{"formula": "PdCu2Tl2O4", "sg": "I4/mmm", "xc": "r2SCAN+rVV10", "highest magnetic moment on any atom [Bohr magnetons]": 0.46, "μ_0M [T]": 0.00, "spin polarization ratio at the Fermi energy (absolute value) [%]": 0.0, "magnetic energy difference ΔE = E_other − E_FM (lowest-energy other order) [meV per magnetic atom]": -52.9}
{"formula": "NiLaAsN", "sg": "P-6m2", "xc": "DFT-r2SCAN", "remark": "the magnetic order is undecided", "highest magnetic moment on any atom [Bohr magnetons]": 0.33, "μ_0M [T]": 0.14, "spin polarization ratio at the Fermi energy (absolute value) [%]": 60, "magnetic energy difference ΔE = E_other − E_FM (lowest-energy other order) [meV per magnetic atom]": 2.2}
{"formula": "TcCrLiO4", "sg": "Imm2", "xc": "r2SCAN+U", "highest magnetic moment on any atom [Bohr magnetons]": 2.42, "μ_0M [T]": 0.00, "magnetic energy difference ΔE = E_other − E_FM (lowest-energy other order) [meV per magnetic atom]": -119}
{"formula": "chromous fluoride", "sg": "C2/c", "measured": "CrF2 (P21/c): ordered moment 3.6 μB (for Cr, give or take 0.2, at 1.9 K, by neutron diffraction, on a powder)", "xc": "r2SCAN+U", "highest magnetic moment on any atom [Bohr magnetons]": 3.07, "μ_0M [T]": 0.00, "magnetic energy difference ΔE = E_other − E_FM (lowest-energy other order) [meV per magnetic atom]": -12}